Formula  Symmetry  Method  Shear modulus [GPa]  Young's modulus [GPa]  Poisson ratio  Density [g/cm³]  Hydrostatic bulk modulus [GPa]  Universal anisotropy index  experimental value
BiAl2S4 (bismuth aluminum sulfide)  #126  DFT-r2SCAN  21.1  49.5  0.17  3.75  23.6  1.1  -
defect chalcopyrite zinc gallium selenide  -  DFT-r2SCAN  27.6  68.6  0.24  5.10  44.3  0.82  density = 5.21 g/cm³ (defect chalcopyrite, structure assignment uncertain); ZnGa2Se4 (defect stannite, I-42m): bulk modulus = 47 GPa (powder, 300 K, high-pressure X-ray diffraction)
PdC4N2H6Br2  #14  r2SCAN+rVV10  3.8  10.3  0.35  2.70  11.3  4.5  -
double perovskite NaLa2RuO6  -  DFT-r2SCAN  55.4  143  0.29  6.20  115  0.35  -